First-principles data

In experiments on Al2Mn3Si3O12 (Ia-3d), the shear modulus is 96.3 GPa (spessartite, garnet, single crystal, 298 K, 95 mol% spessartite), the Poisson's ratio is 0.274 (garnet, 298 K, Hill average from single-crystal constants, resonance), the C11 is 309.5 GPa (spessartite, garnet, single crystal, 298 K, 95 mol% spessartite) and the C12 is 114 GPa (295 K, Brillouin scattering).
Task: estimate the BEEF-vdW result for Al$_{2}$Mn$_{3}$Si$_{3}$O$_{12}$ garnet.
Answer: aggregate shear modulus 83.9 GPa, effective isotropic Young modulus Y 214 GPa, Poisson's ratio (polycrystalline average) 0.276, elastic constant C$_{11}$ 275 GPa, elastic constant C$_{12}$ 102 GPa and elastic constant C$_{13}$ 102 GPa

Q: What does revPBE give for perovskite YTiO3 (Pnma)?
A: The aggregate shear modulus is 74.0 GPa, the effective isotropic Young modulus Y is 194 GPa, the Poisson's ratio (polycrystalline average) is 0.312, the elastic constant C$_{11}$ is 293 GPa, the elastic constant C$_{12}$ is 131 GPa and the elastic constant C$_{13}$ is 140 GPa.

Measurements on IrNb (P4/mmm) find a Young's modulus of 268 GPa (L1_0).
Q: What does revPBE give for CuAu-type IrNb?
A: The aggregate shear modulus is 104 GPa, the effective isotropic Young modulus Y is 274 GPa, the Poisson's ratio (polycrystalline average) is 0.319, the elastic constant C$_{11}$ is 420 GPa, the elastic constant C$_{12}$ is 135 GPa and the elastic constant C$_{13}$ is 184 GPa.

In the lab, NbLiO3 (R3c) shows a shear modulus of 68 GPa, a Young's modulus of 170 GPa, a Poisson's ratio of 0.25, a C11 of 203 GPa (single crystal), a C12 of 53 GPa (trigonal, single crystal, 298 K) and a C13 of 75 GPa (trigonal, single crystal, 293 K, ultrasonic).
Q: What does HSE06+D3 give for ferroelectric NbLiO$_{3}$ (R3c)?
A: The aggregate shear modulus is 75.4 GPa, the effective isotropic Young modulus Y is 189 GPa, the Poisson's ratio (polycrystalline average) is 0.257, the elastic constant C$_{11}$ is 229 GPa, the elastic constant C$_{12}$ is 71.1 GPa and the elastic constant C$_{13}$ is 77.6 GPa.

Q: What does MS2 give for alpha-BiB$_{3}$O$_{6}$ (C2)?
A: The aggregate shear modulus is 28.4 GPa, the effective isotropic Young modulus Y is 71.7 GPa, the Poisson's ratio (polycrystalline average) is 0.261, the elastic constant C$_{11}$ is 202 GPa, the elastic constant C$_{12}$ is 69.1 GPa and the elastic constant C$_{13}$ is 66.0 GPa.

Experiment gives RbBr (Fm-3m) a shear modulus of 6.5 GPa (polycrystal, 298 K), a Young's modulus of 17 GPa (polycrystal, 298 K), a Poisson's ratio of 0.298 (rock salt, single crystal, 295 K, Hill average of single-crystal constants, ultrasonic pulse), a C11 of 31.63 GPa (300 K) and a C12 of 4.8 GPa (NaCl type, single crystal, 298 K).
Task: estimate the revPBE+D3 result for NaCl-type RbBr.
Answer: aggregate shear modulus 6.07 GPa, effective isotropic Young modulus Y 15.6 GPa, Poisson's ratio (polycrystalline average) 0.283, elastic constant C$_{11}$ 31.1 GPa, elastic constant C$_{12}$ 2.4 GPa and elastic constant C$_{13}$ 2.4 GPa

Q: What does r2SCAN0 give for B1 CsH?
A: The aggregate shear modulus is 6.81 GPa, the effective isotropic Young modulus Y is 16.6 GPa, the Poisson's ratio (polycrystalline average) is 0.219, the elastic constant C$_{11}$ is 24.7 GPa, the elastic constant C$_{12}$ is 2.4 GPa and the elastic constant C$_{13}$ is 2.4 GPa.

As measured, CsBr (Pm-3m) has a shear modulus of 8.8 GPa (cubic, 293 K, polycrystal average from single-crystal data), a Young's modulus of 23.4 GPa (polycrystal, 220 K, Hill average computed from single-crystal elastic constants), a Poisson's ratio of 0.26 (cubic, 293 K, polycrystal average from single-crystal data), a C11 of 30.7 GPa and a C12 of 7.8 GPa (single crystal, 298 K, adiabatic).
Q: What does B3LYP give for B2 CsBr?
A: The aggregate shear modulus is 5.66 GPa, the effective isotropic Young modulus Y is 14.6 GPa, the Poisson's ratio (polycrystalline average) is 0.289, the elastic constant C$_{11}$ is 26.0 GPa, the elastic constant C$_{12}$ is 4.3 GPa and the elastic constant C$_{13}$ is 4.3 GPa.

Experiment gives V3Ge (Pm-3n) a C11 of 286.6 GPa (A15, single crystal, 77 K) and a C12 of 104.2 GPa (single crystal, 300 K, ultrasonic pulse technique).
Task: estimate the MS2 result for A15 V$_{3}$Ge.
Answer: aggregate shear modulus 68.0 GPa, effective isotropic Young modulus Y 183 GPa, Poisson's ratio (polycrystalline average) 0.346, elastic constant C$_{11}$ 327 GPa, elastic constant C$_{12}$ 133 GPa and elastic constant C$_{13}$ 133 GPa

Experimentally, AlFe (Pm-3m) has a Young's modulus of 260 GPa.
Task: estimate the r2SCAN+D3 result for CsCl-type AlFe.
Answer: aggregate shear modulus 69.1 GPa, effective isotropic Young modulus Y 171 GPa, Poisson's ratio (polycrystalline average) 0.237, elastic constant C$_{11}$ 117 GPa, elastic constant C$_{12}$ 88.3 GPa and elastic constant C$_{13}$ 88.8 GPa

Measurements on Bi12GeO20 (I23) find a shear modulus of 32 GPa, a Young's modulus of 82 GPa, a Poisson's ratio of 0.28, a C11 of 128 GPa (single crystal, constant electric field) and a C12 of 30.5 GPa (point group 23, single crystal).
Q: What does r2SCAN0 give for sillenite-type Bi$_{12}$GeO$_{20}$?
A: The aggregate shear modulus is 32.9 GPa, the effective isotropic Young modulus Y is 84.7 GPa, the Poisson's ratio (polycrystalline average) is 0.286, the elastic constant C$_{11}$ is 137 GPa, the elastic constant C$_{12}$ is 30.6 GPa and the elastic constant C$_{13}$ is 30.6 GPa.

As measured, Lu2O3 (Ia-3) has a shear modulus of 69.31 GPa (Mn2O3 type, polycrystal, 293 K, 96% dense, resonance), a Young's modulus of 180 GPa (cubic) and a Poisson's ratio of 0.287 (polycrystal, 95.7% dense, 293 K, sonic resonance).
Task: estimate the RPBE result for C-type Lu$_{2}$O$_{3}$.
Answer: aggregate shear modulus 66.9 GPa, effective isotropic Young modulus Y 173 GPa, Poisson's ratio (polycrystalline average) 0.290, elastic constant C$_{11}$ 216 GPa, elastic constant C$_{12}$ 97.8 GPa and elastic constant C$_{13}$ 97.8 GPa

In experiments on NbN (Fm-3m), the shear modulus is 165 GPa (Voigt average of elastic constants measured by neutron scattering), the Young's modulus is 400 GPa (sound velocity), the Poisson's ratio is 0.26 (sound velocity), the C11 is 608 GPa (295 K, neutron scattering) and the C12 is 134 GPa (295 K, neutron scattering).
Q: What does r2SCAN+D3 give for delta-NbN?
A: The aggregate shear modulus is 136 GPa, the effective isotropic Young modulus Y is 359 GPa, the Poisson's ratio (polycrystalline average) is 0.321, the elastic constant C$_{11}$ is 733 GPa, the elastic constant C$_{12}$ is 135 GPa and the elastic constant C$_{13}$ is 135 GPa.

Experiment gives ZrCoSb (F-43m) a Young's modulus of 207 GPa (half-Heusler, polycrystal, spark plasma sintered, PEM).
Q: What does vdW-DF2 give for half-Heusler ZrCoSb (F-43m)?
A: The aggregate shear modulus is 62.1 GPa, the effective isotropic Young modulus Y is 157 GPa, the Poisson's ratio (polycrystalline average) is 0.263, the elastic constant C$_{11}$ is 211 GPa, the elastic constant C$_{12}$ is 60.0 GPa and the elastic constant C$_{13}$ is 60.0 GPa.

As measured, AlCo (Pm-3m) has a Young's modulus of 300 GPa (B2, 250 K).
Q: What does B3LYP give for B2 AlCo (Pm-3m)?
A: The aggregate shear modulus is 117 GPa, the effective isotropic Young modulus Y is 269 GPa, the Poisson's ratio (polycrystalline average) is 0.152, the elastic constant C$_{11}$ is 266 GPa, the elastic constant C$_{12}$ is 60.8 GPa and the elastic constant C$_{13}$ is 60.8 GPa.

Task: estimate the DFT-PBE result for Mn7SiO12 (I41/acd).
Answer: aggregate shear modulus 67.0 GPa, effective isotropic Young modulus Y 177 GPa, Poisson's ratio (polycrystalline average) 0.321, elastic constant C$_{11}$ 238 GPa, elastic constant C$_{12}$ 120 GPa and elastic constant C$_{13}$ 124 GPa

Task: estimate the DFT (LDA) result for RhAs$_{3}$ (Im-3).
Answer: aggregate shear modulus 82.3 GPa, effective isotropic Young modulus Y 206 GPa, Poisson's ratio (polycrystalline average) 0.252, elastic constant C$_{11}$ 259 GPa, elastic constant C$_{12}$ 78.6 GPa and elastic constant C$_{13}$ 78.6 GPa

Task: estimate the r2SCAN+D3 result for ScNdO$_{3}$ (Pnma).
Answer: aggregate shear modulus 89.9 GPa, effective isotropic Young modulus Y 231 GPa, Poisson's ratio (polycrystalline average) 0.284, elastic constant C$_{11}$ 292 GPa, elastic constant C$_{12}$ 118 GPa and elastic constant C$_{13}$ 135 GPa

Q: What does rev-vdW-DF2 give for ZrSiS (P4/nmm)?
A: The aggregate shear modulus is 93.9 GPa, the effective isotropic Young modulus Y is 228 GPa, the Poisson's ratio (polycrystalline average) is 0.216, the elastic constant C$_{11}$ is 261 GPa, the elastic constant C$_{12}$ is 75.0 GPa and the elastic constant C$_{13}$ is 78.7 GPa.

Experimentally, FeSiO3 (Pbca) has a shear modulus of 52 GPa (295 K, Voigt-Reuss-Hill average of measured elastic constants) and a Poisson's ratio of 0.28 (295 K, Voigt-Reuss-Hill average of measured elastic constants).
Q: What does r2SCAN+U give for ferrosilite (FeSiO$_{3}$) (Pbca)?
A: The aggregate shear modulus is 54.1 GPa, the effective isotropic Young modulus Y is 136 GPa, the Poisson's ratio (polycrystalline average) is 0.256, the elastic constant C$_{11}$ is 154 GPa, the elastic constant C$_{12}$ is 62.8 GPa and the elastic constant C$_{13}$ is 39.3 GPa.

Q: What does SCAN give for AlYO$_{3}$ (Pnma)?
A: The aggregate shear modulus is 127 GPa, the effective isotropic Young modulus Y is 317 GPa, the Poisson's ratio (polycrystalline average) is 0.251, the elastic constant C$_{11}$ is 312 GPa, the elastic constant C$_{12}$ is 139 GPa and the elastic constant C$_{13}$ is 135 GPa.

In the lab, As (R-3m) shows a Young's modulus of 75.8 GPa, a C11 of 123.6 GPa (295 K, quoted from Pace et al.), a C12 of 30.3 GPa (trigonal, single crystal, 298 K) and a C13 of 62.3 GPa (295 K, quoted from Pace et al.).
Q: What does vdW-DF-cx give for gray As (R-3m)?
A: The aggregate shear modulus is 38.8 GPa, the effective isotropic Young modulus Y is 94.0 GPa, the Poisson's ratio (polycrystalline average) is 0.212, the elastic constant C$_{11}$ is 144 GPa, the elastic constant C$_{12}$ is 42.7 GPa and the elastic constant C$_{13}$ is 30.5 GPa.

In the lab, Mg2SiO4 (Pnma) shows a shear modulus of 81.1 GPa (forsterite (olivine), single crystal, 298 K, isotropic average), a Young's modulus of 201.39 GPa (forsterite) and a Poisson's ratio of 0.24 (olivine, single crystal, 298 K, Hill average from single-crystal elastic constants, ultrasonic pulse).
Q: What does HSEsol give for forsterite (Mg$_{2}$SiO$_{4}$) (Pnma)?
A: The aggregate shear modulus is 84.6 GPa, the effective isotropic Young modulus Y is 210 GPa, the Poisson's ratio (polycrystalline average) is 0.241, the elastic constant C$_{11}$ is 208 GPa, the elastic constant C$_{12}$ is 75.8 GPa and the elastic constant C$_{13}$ is 72.6 GPa.

Experiment gives Pt (Fm-3m) a shear modulus of 64 GPa (approximate, sample dependent), a Young's modulus of 172 GPa (in tension), a Poisson's ratio of 0.39, a C11 of 347 GPa (fcc) and a C12 of 251 GPa (fcc).
Task: estimate the PBE+D3 result for fcc Pt.
Answer: aggregate shear modulus 62.3 GPa, effective isotropic Young modulus Y 174 GPa, Poisson's ratio (polycrystalline average) 0.395, elastic constant C$_{11}$ 343 GPa, elastic constant C$_{12}$ 244 GPa and elastic constant C$_{13}$ 244 GPa

In experiments on Sb2Te3 (R-3m), the shear modulus is 18 GPa (polycrystal, 300 K, resonant ultrasound) and the Young's modulus is 45 GPa (polycrystal, 300 K, resonant ultrasound).
Task: estimate the vdW-DF3-opt2 result for tellurantimony (Sb$_{2}$Te$_{3}$).
Answer: aggregate shear modulus 22.8 GPa, effective isotropic Young modulus Y 56.6 GPa, Poisson's ratio (polycrystalline average) 0.239, elastic constant C$_{11}$ 76.2 GPa, elastic constant C$_{12}$ 18.3 GPa and elastic constant C$_{13}$ 24.9 GPa

Task: estimate the HSE06+D3 result for In$_{2}$SrAs$_{2}$ (P6$_{3}$/mmc).
Answer: aggregate shear modulus 34.9 GPa, effective isotropic Young modulus Y 86.8 GPa, Poisson's ratio (polycrystalline average) 0.244, elastic constant C$_{11}$ 106 GPa, elastic constant C$_{12}$ 32.1 GPa and elastic constant C$_{13}$ 32.4 GPa

In experiments on TaC (Fm-3m), the shear modulus is 220 GPa (B1, 300 K), the Young's modulus is 560 GPa, the Poisson's ratio is 0.24 (face centered cubic), the C11 is 550 GPa (B1, single crystal, neutron data) and the C12 is 150 GPa (B1, single crystal, neutron data).
Task: estimate the SCAN result for rock-salt TaC.
Answer: aggregate shear modulus 233 GPa, effective isotropic Young modulus Y 571 GPa, Poisson's ratio (polycrystalline average) 0.226, elastic constant C$_{11}$ 774 GPa, elastic constant C$_{12}$ 135 GPa and elastic constant C$_{13}$ 135 GPa

As measured, ZnTm (Pm-3m) has a shear modulus of 38.1 GPa (single crystal, 300 K, Hill average of measured single-crystal elastic constants), a Young's modulus of 97 GPa (single crystal, 300 K, Hill average of measured single-crystal elastic constants), a Poisson's ratio of 0.27 (single crystal, 300 K, Hill average of measured single-crystal elastic constants), a C11 of 103.03 GPa (300 K) and a C12 of 55.2 GPa (at 300 K).
Task: estimate the DFT-r2SCAN result for ZnTm (Pm-3m).
Answer: aggregate shear modulus 41.5 GPa, effective isotropic Young modulus Y 104 GPa, Poisson's ratio (polycrystalline average) 0.258, elastic constant C$_{11}$ 107 GPa, elastic constant C$_{12}$ 54.6 GPa and elastic constant C$_{13}$ 54.6 GPa